With DFT (r2SCAN), we obtain for BeHg$_3$S$_4$ (space group I$\bar{4}$2m) a strongest Raman line of 57 cm-1, a strongest Raman line percent of area of 32, a strongest Raman line efficiency of 4200 ×10⁻⁹ per cm per sr, a total Raman efficiency of 13000 ×10⁻⁹ per cm per sr and a mean electronic permittivity of 7.93.
Measurements on Rb3Sb2Br9 (P-3m1) find an optical gap of 2.48 eV (at an unstated temperature). With hybrid DFT (HSE06), we obtain for Rb3Sb2Br9 (space group P-3m1) a computed band gap of 2.5 eV.